Crystal & Symmetry & Method & Volume [Å³/atom] & measured \\
\hline
diboron trioxide & Fdd2 & DFT-HSE06 & 13.2 & B2O3 (P3121): volume = 9.05 Å³/atom (diffraction) \\